DFT results

| Crystal | Case | observed | Method | Volume [Å3/atom] |
|---|---|---|---|---|
| δ′-niobium mononitride | under biaxial strain of +1.2% in the (0001) plane | unstrained NbN (P63/mmc): volume 10.55 Å³/atom (diffraction) | DFT-PBEsol | 11 |